## NdCd3 (Fm-3m, Z = 4, powder X-ray diffraction)
Experimental results
unit cell volume: 368.5 Å³, or 23.03 Å³ per atom

## CaHg (CsCl type, Pm-3m, Z = 1)
Experimental results
unit cell volume: 53.11 Å³, or 26.56 Å³ per atom